First-principles data

crystal & space group & system & functional & result & expt. \\
\hline
Sr3Fe2VO9 & P-3m1 & - & r2SCAN+U & energy above the convex hull 53 meV atom⁻¹; N(EF) 0.08 per eV per atom; γ_bare 2.9 mJ/(mol K²); theoretical density 5.44 g cm⁻³ & - \\
Sr6PtN & C2/m & - & r2SCAN+rVV10 & energy above the convex hull 71 meV atom⁻¹; E_coh per atom 3.29 eV/atom; N(EF) 0.63 per eV per atom; γ_bare 11.92 mJ/(mol K²); theoretical density 4.02 g cm⁻³; E_form (SOC) -0.454 eV/atom & - \\
Mn2RuRh9 & P4/mmm & - & r2SCAN meta-GGA & energy above the convex hull 14 meV atom⁻¹; E_coh per atom 5.29 eV/atom; N(EF) 1.01 per eV per atom; γ_bare 28.4 mJ/(mol K²); theoretical density 11.48 g cm⁻³ & - \\
Cs2VF6 & Immm & - & r2SCAN+U & vibrational entropy S_vib at T = 50 K 57.6 J/(mol K); vibrational entropy S_vib at T = 100 K 126.9 J/(mol K); vibrational entropy S_vib at T = 200 K 229.5 J/(mol K); vibrational entropy S_vib at T = 298 K 303.3 J/(mol K); vibrational entropy S_vib at T = 600 K 448.2 J/(mol K); vibrational entropy S_vib at T = 1000 K 559.8 J/(mol K) & - \\
Ba2CaMg2 & P2_1/m & - & r2SCAN meta-GGA & energy above the convex hull 64 meV atom⁻¹; E_coh per atom 1.93 eV/atom; N(EF) 0.69 per eV per atom; γ_bare 8.15 mJ/(mol K²); theoretical density 2.81 g cm⁻³ & - \\
WRu3 & Pm-3m & - & PBEsol+DMFT & Sommerfeld constant 10.596 mJ/(mol K²) & - \\
Ba3Al2P4 & Pnma & - & r2SCAN+rVV10 & vibrational entropy S_vib at T = 50 K 38.7 J/(mol K); vibrational entropy S_vib at T = 100 K 105.3 J/(mol K); vibrational entropy S_vib at T = 200 K 216.0 J/(mol K); vibrational entropy S_vib at T = 298 K 293.4 J/(mol K); vibrational entropy S_vib at T = 600 K 442.8 J/(mol K); vibrational entropy S_vib at T = 1000 K 556.2 J/(mol K) & - \\
YCo2P2 & I4/mmm & under biaxial strain of -2.4% in the (100) plane & PBEsol+DMFT & Sommerfeld constant 25.505 mJ/(mol K²) & - \\
La10Bi3Te3 & P-62m & - & r2SCAN+rVV10 & energy above the convex hull 35 meV atom⁻¹; E_coh per atom 4.77 eV/atom; N(EF) 0.69 per eV per atom; γ_bare 25.9 mJ/(mol K²); theoretical density 7.55 g cm⁻³; E_form (SOC) -1.168 eV/atom & - \\
YSc2Mg & P4mm & - & r2SCAN meta-GGA & energy above the convex hull 54 meV atom⁻¹; E_coh per atom 3.47 eV/atom; N(EF) 0.91 per eV per atom; γ_bare 8.56 mJ/(mol K²); theoretical density 3.19 g cm⁻³ & - \\
NbMoMn4 & F-43m & - & r2SCAN meta-GGA & energy above the convex hull 101 meV atom⁻¹; E_coh per atom 4.11 eV/atom; N(EF) 1.15 per eV per atom; γ_bare 16.26 mJ/(mol K²); theoretical density 7.94 g cm⁻³ & - \\
VWTaRu & F-43m & - & r2SCAN meta-GGA & lowest zone-center optical phonon frequency (negative if imaginary) 165.8 cm^-1; linear CTE α_avg (300 K) 6.212 ppm/°C; mode-averaged Grüneisen parameter at T = 300 K 1.847; heat capacity at 300 K under constant pressure 96.64 J/(mol K); third-law entropy at 298.15 K 126.80 J/(mol K) & - \\
Sn(SeO3)2 & P21/c & - & r2SCAN meta-GGA & CV,m at 50 K 36.9 J/(mol K); CV,m at 100 K 80.1 J/(mol K); CV,m at 200 K 135.9 J/(mol K); CV,m at 298 K 167.4 J/(mol K); CV,m at 600 K 205.2 J/(mol K); CV,m at 1000 K 216.9 J/(mol K) & - \\
wurtzite indium monophosphide (InP) & - & - & PET-OMAD-S (machine-learned potential) & third-law entropy at 298.15 K 65.14 J/(mol K) & InP (F-43m): standard entropy 59.8 J/(mol K) (298.15 K, evaluated compilation) \\
Rb4HgPu3S8 & R-3m & - & r2SCAN+rVV10 & energy above the convex hull 32 meV atom⁻¹; E_coh per atom 4.11 eV/atom; N(EF) 0.58 per eV per atom; γ_bare 21.8 mJ/(mol K²); theoretical density 5.75 g cm⁻³; E_form (SOC) -1.615 eV/atom & - \\
fluorite calcium difluoride (CaF2) & - & Immm starting geometry & PET-OMAD-S (machine-learned potential) & lowest zone-center optical phonon frequency (negative if imaginary) 250.1 cm^-1; linear CTE α_avg (300 K) 19.32 ppm/°C; mode-averaged Grüneisen parameter at T = 300 K 1.763; heat capacity at 300 K under constant pressure 67.83 J/(mol K); third-law entropy at 298.15 K 69.45 J/(mol K) & linear thermal expansion coefficient 18.9 10⁻⁶/K (fluorite), Grüneisen parameter 1.7 (derived from expansion, compressibility and heat capacity), heat capacity 66.3 J/(mol K) (300 K), standard entropy 68.87 J/(mol K) (fluorite, 298.15 K) \\
IrWO6 & P2_1/c & - & r2SCAN meta-GGA & energy above the convex hull 113 meV atom⁻¹; E_coh per atom 5.42 eV/atom; N(EF) 0.15 per eV per atom; γ_bare 2.80 mJ/(mol K²); theoretical density 7.66 g cm⁻³; E_form (SOC) -1.410 eV/atom & - \\
TiPdAl5 & P4/mmm & - & r2SCAN meta-GGA & energy above the convex hull 60 meV atom⁻¹; E_coh per atom 4.30 eV/atom; N(EF) 0.43 per eV per atom; γ_bare 7.00 mJ/(mol K²); theoretical density 4.22 g cm⁻³ & - \\
LaGdIn6 & P4/mmm & - & r2SCAN meta-GGA & energy above the convex hull 6 meV atom⁻¹; E_coh per atom 3.35 eV/atom; N(EF) 0.52 per eV per atom; γ_bare 9.76 mJ/(mol K²); theoretical density 7.87 g cm⁻³ & - \\
Sc2IrGa & Fm-3m & - & DFT (PBEsol) & lowest zone-center optical phonon frequency (negative if imaginary) 84.27 cm^-1; linear CTE α_avg (300 K) 12.10 ppm/°C; mode-averaged Grüneisen parameter at T = 300 K 2.064; heat capacity at 300 K under constant pressure 97.32 J/(mol K); third-law entropy at 298.15 K 147.00 J/(mol K) & - \\
Nb3Mo7 & C2/m & - & r2SCAN meta-GGA & energy above the convex hull 6 meV atom⁻¹; E_coh per atom 5.97 eV/atom; N(EF) 0.47 per eV per atom; γ_bare 11.1 mJ/(mol K²); theoretical density 9.71 g cm⁻³ & Nb0.3Mo0.7 (alloy, bcc, Im-3m): Sommerfeld coefficient 1.46 mJ/(mol K²) \\
BiNiO3 & R-3c & - & PBEsol+DMFT & Sommerfeld constant 12.980 mJ/(mol K²) & - \\
Fe4Ni3Pt & Pmma & - & r2SCAN meta-GGA & energy above the convex hull 40 meV atom⁻¹; E_coh per atom 4.92 eV/atom; N(EF) 0.65 per eV per atom; γ_bare 12.16 mJ/(mol K²); theoretical density 10.35 g cm⁻³; E_form (SOC) -0.133 eV/atom & - \\
ordered W0.75Mo0.25 & Immm & - & r2SCAN meta-GGA & CV,m at 50 K 5.3 J/(mol K); CV,m at 100 K 15.2 J/(mol K); CV,m at 200 K 21.8 J/(mol K); CV,m at 298 K 23.5 J/(mol K); CV,m at 600 K 24.6 J/(mol K); CV,m at 1000 K 24.8 J/(mol K) & - \\